When AgNb2 in I4/mmm is calculated with r2SCAN+rVV10, the computed E_g is 0.00 eV.
We ran r2SCAN+rVV10 on K3PuCl6 in R-3 and found that its computed E_g is 1.05 eV.
We ran DD-RSH-CAM on BiZrLaO6 in P312 and found that its computed E_g is 4.61 eV.
We ran HSE06 on a randomly mixed alloy of CuAl0.75Ga0.25Te2 in I-42d and found that its computed E_g is 1.88 eV.
We ran HSE06 on YbHfP2O8 in C2/m and found that its computed E_g is 2.01 eV.
We ran HSE06 on Nb2Zr2Ge3 in C2/m (+2.25% biaxial strain in the (001) plane) and found that its computed E_g is 0.00 eV.
When Mg2NaCsSb2 in P4mm is calculated with r2SCAN, the computed E_g is 1.29 eV.
When MnCo2Al in Fm-3m (+1.5% biaxial strain in the (001) plane) is calculated with TASK, the computed E_g is 0.00 eV.
We ran r2SCAN on YLa3O8 in Cm and found that its computed E_g is 2.93 eV.
We ran DD-RSH-CAM with spin-orbit coupling on tetragonal MoBaO4 and found that its computed E_g is 7.44 eV. Measurements on it find an optical gap of 4.43 eV (at an unstated temperature, by optical absorption, on a single crystal).
When AgC2N3 in Pnma (-3% uniaxial strain along [001], other dimensions held) is calculated with r2SCAN, the computed E_g is 3.98 eV.
When C15H16BrNO5 in P-1 is calculated with HSE06, the computed E_g is 3.53 eV.
When chalcopyrite GaLiTe2 in I-42d is calculated with HSE06+D3, the computed E_g is 2.42 eV. Measurements on it find a band gap of 2.31 eV (chalcopyrite).
When Ba2AgSb in Fm-3m is calculated with HSE06, the computed E_g is 0.48 eV.
When ScVC2 in P63/mmc is calculated with HSE06, the computed E_g is 0.00 eV.
We ran r2SCAN on TlCdO5P in C2/c and found that its computed E_g is 1.70 eV.
We ran HSE06 on Sn2AsP in R3m and found that its computed E_g is 0.67 eV.
When HgCdBe2Se4 in I-42m is calculated with HSE06, the computed E_g is 1.99 eV.
When CeSrNaBr6 in P-31c is calculated with HSE06, the computed E_g is 4.82 eV.
We ran HSE06 on VLi3Se4 in P-43m and found that its computed E_g is 2.45 eV.
When CuAgScY in P4mm is calculated with vdW-DF-cx, the computed E_g is 0.00 eV.
When Sn2UPbS6 in R3 is calculated with HSE06, the computed E_g is 1.27 eV.
We ran r2SCAN on C4H4As8 in P21/c (at 4 GPa) and found that its computed E_g is 0.00 eV.
We ran HSE06 on Al2Ba3Sb4 in Pnma and found that its computed E_g is 1.06 eV.
When AlGaPd2Co2Mn2 in P-4m2 is calculated with r2SCAN, the computed E_g is 0.00 eV.
When MgRb2GeTe4 in I-42m is calculated with DD-r2SCANH with spin-orbit coupling, the computed E_g is 1.68 eV.
When Tl6SeO12 in R-3 is calculated with HSE06, the computed E_g is 0.75 eV.
When alpha-NaFeO2-type BiKS2 is calculated with HSE06, the computed E_g is 2.14 eV. Experimentally, it has a band gap of 1.55 eV (powder, diffuse reflectance).
When NpO5Se in P2_1/m is calculated with HSE06, the computed E_g is 3.42 eV.
When Rb2CoMnCl6 in R-3m is calculated with r2SCAN+U, the computed E_g is 3.09 eV.
We ran PBEsol on L12 Al3Sc in Pm-3m and found that its computed E_g is 0.00 eV.
When RuKTeO6 in P312 is calculated with HSE06, the computed E_g is 2.38 eV.